Simulation summary

At the DFT-PBEsol level, PbAl3 in Pm-3m (remark: doubtful) shows a density of electronic states g(E) within roughly 0.4 eV on either side of the Fermi level of 0.479 states/eV per atom. At the LAK level, Ti2GeSi3 in C222 (+1.8% shear strain between [010] and [001]) shows a density of electronic states g(E) within roughly 0.4 eV on either side of the Fermi level of 0.336 states/eV per atom, a strain energy of 1.230 meV/atom and a shear stress of 1.480 GPa. At the DFT (LDA) level, Pd2CaP2 in Fmmm shows a density of electronic states g(E) within roughly 0.4 eV on either side of the Fermi level of 0.368 states/eV per atom. At the DFT (LDA) level, rock-salt yttrium arsenide in Fm-3m (remark: doubtful) shows a density of electronic states g(E) within roughly 0.4 eV on either side of the Fermi level of 0.105 states/eV per atom. At the DFT (r2SCAN) level, WV2C3 in P-62c shows a density of electronic states g(E) within roughly 0.4 eV on either side of the Fermi level of 0.735 states/eV per atom. At the SCAN level, B substituting for C in TaC in I4/mmm (under -1.6% of biaxial strain in the (001) plane, 1 in 16) shows a density of electronic states g(E) within roughly 0.4 eV on either side of the Fermi level of 0.299 states/eV per atom. At the DFT-PBEsol level, ZnTe (zinc telluride) in P63/mmc shows a density of electronic states g(E) within roughly 0.4 eV on either side of the Fermi level of 0.319 states/eV per atom, a modulus of rigidity (Hill average) of 12.56 GPa, a Young's modulus (Voigt–Reuss–Hill average) of 35.36 GPa, a maximum zone-centre phonon frequency ω_max of the modelled cell of 147.0 1/cm, a ΔE relative to the WZ phase of 253.0 meV/atom and a Poisson's ratio (Voigt–Reuss–Hill average) of 0.408. As measured, ZnTe (F-43m) has a shear modulus of 23.5 GPa, a Young's modulus of 61.1 GPa and a Poisson's ratio of 0.31. According to BLYP, RhAgMg2 in Fm-3m has a density of electronic states g(E) within roughly 0.4 eV on either side of the Fermi level of 0.403 states/eV per atom and a ΔE_mix vs. Pm-3m MgRh and Pm-3m MgAg of -25.50 meV/atom. At the DFT-PBE level, Mo2VTaTi2 in Pmma ((2,2) superlattice) shows a density of electronic states g(E) within roughly 0.4 eV on either side of the Fermi level of 0.887 states/eV per atom. At the DFT-PBE level, PbAg3 in Pm-3m (remark: doubtful: the k-mesh, or the interpolation on it, may be too coarse) shows a density of electronic states g(E) within roughly 0.4 eV on either side of the Fermi level of 0.313 states/eV per atom. At the optB88-vdW level, V3CB2 in Amm2 shows a density of electronic states g(E) within roughly 0.4 eV on either side of the Fermi level of 0.619 states/eV per atom. According to DFT (LDA), pyrite-type platinum dibismuthide in Pa-3 (remark: doubtful) has a density of electronic states g(E) within roughly 0.4 eV on either side of the Fermi level of 0.367 states/eV per atom. According to LAK, ZrHf5N6 in P-6m2 (at p = 16 GPa) has a density of electronic states g(E) within roughly 0.4 eV on either side of the Fermi level of 0.221 states/eV per atom. According to MS2, ordered Zr0.25Ti0.75Se2 in P-4m2 (-1% (100) biaxial strain) has a density of electronic states g(E) within roughly 0.4 eV on either side of the Fermi level of 0.334 states/eV per atom. At the DFT-PBEsol level, V3WO8 in Pmm2 shows a density of electronic states g(E) within roughly 0.4 eV on either side of the Fermi level of 0.428 states/eV per atom, a spin polarisation near the Fermi level of 23.10 % and a maximum spin magnetic moment on a single atom of 1.320 μ_B. At the optB86b-vdW level, In substituting for Ir in Ir2Pd in I4/mmm (1 in 18) shows a density of electronic states g(E) within roughly 0.4 eV on either side of the Fermi level of 1.208 states/eV per atom. At the DFT-PBE level, Zr6VTe2 in P-62m shows a density of electronic states g(E) within roughly 0.4 eV on either side of the Fermi level of 0.897 states/eV per atom. According to MS2, a neutral Sn-on-Sc antisite in ScLiSn in F-43m (24-atom cell) has a density of electronic states g(E) within roughly 0.4 eV on either side of the Fermi level of 0.258 states/eV per atom. According to WC, Sr3Ca3Hg4 in Amm2 has a density of electronic states g(E) within roughly 0.4 eV on either side of the Fermi level of 0.837 states/eV per atom. According to WC, HfV2B6 in R-3m has a density of electronic states g(E) within roughly 0.4 eV on either side of the Fermi level of 0.397 states/eV per atom. According to DFT-PBE, Ni3Co3FeMn in P4mm has a density of electronic states g(E) within roughly 0.4 eV on either side of the Fermi level of 1.157 states/eV per atom, a spin polarisation near the Fermi level of -4.51 % and a maximum spin magnetic moment on a single atom of 2.679 μ_B. According to DFT-PBE, TiTaC2 in P4/mmm (remark: doubtful) has a density of electronic states g(E) within roughly 0.4 eV on either side of the Fermi level of 0.305 states/eV per atom and a ΔE_mix vs. Fm-3m TaC and Fm-3m TiC of -58.54 meV/atom. According to DFT-PBE, FeB (iron monoboride) in Pnma has a density of electronic states g(E) within roughly 0.4 eV on either side of the Fermi level of 0.777 states/eV per atom, a spin polarisation near the Fermi level of -65.53 % and a maximum spin magnetic moment on a single atom of 1.184 μ_B. In the lab, it shows an ordered moment of 1.1 μB (for Fe, 4 K, magnetisation). At the DFT (LDA) level, Mo (molybdenum) shows a density of electronic states g(E) within roughly 0.4 eV on either side of the Fermi level of 0.643 states/eV per atom.